First-principles data

| crystal | symmetry | case | theory | remark | result | experimental value |
|---|---|---|---|---|---|---|
| Sc2Co | I4/mcm | - | DFT (r2SCAN) | - | heat of formation -0.1 eV atom⁻¹ | formation enthalpy = -80.2 kJ/mol (by direct synthesis calorimetry) |
| KB6 | Pm-3m | - | DFT (r2SCAN) | - | heat of formation -0.1 eV atom⁻¹ | - |
| F12Sb2Sr | P-1 | self-trapped hole (STH) | r2SCAN+rVV10 | - | EST 1.61 eV; height of the level above the top of the valence band 4.35 eV; energy cost of the lattice distortion 2.74 eV | - |
| IrGe | P4/nmm | - | DFT (r2SCAN) | - | V/N 15 Å3/atom | IrGe (Pnma): volume = 15.37 Å³/atom (diffraction) |
| Te2O5(100) (P2_1) grown on La2O2Te(101) (I4/mmm) | - | - | r2SCAN+rVV10 with HSE06 band edges | - | valence-band offset (Te2O5 minus La2O2Te) -1.88 eV; conduction-band offset (Te2O5 minus La2O2Te) -1.16 eV | - |
| Bi2ThO4Cl2 | I4/mmm | wavelength: 248, thickness: 2000, diameter: 80, bias: 5, gap: HSE06, bands: semilocal | HSE06, with r2SCAN's spin-orbit correction | - | calculated absorber energy bandgap (Eg) in the photodiode 2.73 eV | - |
| TlAgAuS2 (thallium silver gold sulfide) | P2/c | - | DFT (r2SCAN) | - | heat of formation -0.2 eV atom⁻¹ | - |
| intermetallic TaCoGa | P-6m2 | - | DFT (r2SCAN) | - | real dielectric function ε1(633 nm) 12; Im(ε) at 633 nm 24 | - |
| WCoCu4 | F-43m | - | hybrid DFT (HSE06) | - | heat of formation 0.4 eV atom⁻¹ | - |
| BaSr2Ag6 | P6/mmm | neutral Sr vacancy, 27-atom cell | DFT (PBEsol) | - | DOS within ~0.4 eV of EF 0.369 states/eV per atom | - |
| RuW2N3 (ruthenium tungsten nitride) | Cm | lattice fixed to that of TiW2N3 | DFT (r2SCAN) | - | DOS within ~0.2 eV of EF 0.420 states/eV per atom; Drude plasma energy ħω_p averaged over directions 3.924 eV; direction-averaged ρλ 12.79 10⁻¹⁶ Ω m² | - |
| LaCeCuS4 (lanthanum cerium copper sulfide) | P2_1/m | - | DFT (r2SCAN) | - | magnitude of the Cu quadrupole coupling constant 21.2 MHz; position of the highest-frequency peak in the copper NQR spectrum 11.8 MHz | - |
| Cs2RbMgF5 (cesium rubidium magnesium fluoride) | Immm | - | DFT (r2SCAN) | - | Cs-site Vzz -14.7 ×10²¹ V/m²; asymmetry parameter of the electric field gradient at Cs 0.00; magnitude of the Cs quadrupole coupling constant 1.22 MHz; position of the highest-frequency peak in the cesium NQR spectrum 0.260 MHz; Rb-site Vzz 6.79 ×10²¹ V/m²; asymmetry parameter of the electric field gradient at Rb 0.05 | - |
| TbIr2Si2 | I4/mmm | - | DFT (r2SCAN) | - | real dielectric function ε1(633 nm) 3.3; Im(ε) at 633 nm 15 | - |
| Sr2PtO4 (strontium platinum oxide) | I4_1/acd | - | r2SCAN + spin-orbit coupling | - | SOC-induced valence-band spin splitting 0.00 meV; valence-band spin-splitting coefficient α 0.00 eV Å; spin splitting ΔCB 0.00 meV; spin-splitting parameter α of the conduction band 0.00 eV Å | - |
| intermetallic Li3NiIr5Zn | P1 | - | DFT (r2SCAN) | - | volumetric mass density 13.91 g/cm^3; decomposition energy (negative if stable) 40 meV per atom; cohesive energy (E_coh) 4.85 eV atom⁻¹; electronic density of states at the Fermi level N(EF) 0.52 per eV per atom | - |
| Sr2ZnBiP (strontium zinc bismuth phosphide) | P2_1/m | V_P center | DD-RSH-CAM | further charges may be stable | (+/0) donor level above the valence band 0.92 eV; (+/0) donor level below the conduction band 0.00 eV | - |
| intermetallic Zr5Pd4CuSn5 | Imm2 | - | DFT (r2SCAN) | - | bulk modulus B0 126 GPa | - |
| BaPd2Sb | Pmmn | - | r2SCAN+rVV10 | - | closest Pd–Sb contact distance 2.69 angstrom; closest Ba–Pd contact distance 3.15 angstrom | - |
| Y3ScO6 (yttrium scandium oxide) | R-3 | ε_[0001] = +3%, uniaxial | DFT (r2SCAN) | - | energy relative to the unstrained structure 5.080 meV per atom; uniaxial stress (+ tensile, − compressive) 4.066 GPa | - |
| intermetallic NbCo4Pt | F-43m | +1.5% isotropic strain within the (001) plane | DFT-LDA | - | DOS within ~0.2 eV of EF 1.699 states/eV per atom; spin polarization ratio near the Fermi energy -61.88 %; maximum atom-resolved spin moment 0.969 μB; MAE per atom (> 0 for easy axis) 0.142 meV per atom; uniaxial magnetocrystalline anisotropy constant Ku (positive for easy axis) 1.920 MJ/m³; orbital moment m_orb of the most strongly magnetic element 0.045 μB | - |
| KNaZnO2 | C2/c | - | hybrid DFT (HSE06) | - | min. optical phonon freq. at Γ (imag. as negative) 51.36 cm⁻¹ | - |
| wolframite-type magnesium molybdate | P2/c | Mo_i center, Δμ at the growth limit of lowest defect ΔHf | r2SCAN with HSE06 band edges | further charges may be stable | defect formation energy ΔHD,q (q = +3, EF = EV) -5.72 eV; defect formation energy ΔHD,q (q = +2, EF = EV) -3.78 eV; defect formation energy ΔHD,q (q = +1, EF = EV) -1.02 eV | - |
| LiWF5 | C2/c | - | r2SCAN+U shifted to the HSE06 gap | - | c-axis refractive index at 589 nm 1.53; refractive index along the b axis at 589 nm 1.55; index of refraction for 589 nm light polarized perpendicular to the bc-plane 1.56 | - |
| 3R-tungsten diselenide | R3m | - | r2SCAN+rVV10 | - | rms displacement of W along c at 298 K 0.077 angstrom; rms thermal displacement of W atoms normal to the c axis at 298 K 0.062 angstrom; rms displacement of Se along c at 298 K 0.081 angstrom; rms thermal displacement of Se atoms normal to the c axis at 298 K 0.072 angstrom | - |
| milotaite (PdSbSe) | - | - | DFT (r2SCAN) | - | room-temperature resistivity 46 μΩ cm | - |
| C16H22CuN4O10 | P-1 | - | r2SCAN+rVV10 shifted to the HSE06 gap | - | n(589 nm) at 40° from the a axis 1.51; RI at 589 nm (8° from the c axis) 1.76; refractive index at 589 nm for light polarized at 17° to b 1.89 | - |
| amorphous-SiO2/mostly crystalline HfO2 interface with a layer of zirconium oxide | - | - | r2SCAN with HSE06's opening | a learned potential made the glass | calculated band gap Eg of the slab 5.052 eV | - |
| Fe3Se4 | P-1 | - | DFT (r2SCAN) | - | mean Bader charge on iron atoms 0.82 e; mean Bader charge on selenium atoms -0.62 e | - |
| intermetallic GdMgAu | P-62m | - | DFT (r2SCAN) | - | stiffness matrix element C11 98.6 GPa; stiffness matrix element C12 52.3 GPa; stiffness matrix element C13 68.1 GPa; stiffness matrix element C33 87.2 GPa; stiffness matrix element C44 36.1 GPa | - |
| Li3BS3 | Pnma | N on S's site, site 8d at 0.08 0.59 0.24 | hybrid DFT (HSE06) | - | (+/0) donor level above the valence band 0.98 eV; (+/0) donor level below the conduction band 3.16 eV; (0/−) acceptor level above the valence band 1.62 eV; (0/−) acceptor level below the conduction band 2.51 eV | - |
| Li3Mg2NpS6 (lithium magnesium neptunium sulfide) | C2/m | - | r2SCAN shifted to the HSE06 gap | - | long-wavelength limit of the optical refractive index n∞ 2.42; high-frequency relative permittivity 5.85; real refractive index (589 nm) 2.65; Δn(λ → ∞) 0.113; birefringence at 589 nm 0.161; direct absorption onset at α = 1 μm⁻¹ 2.23 eV | - |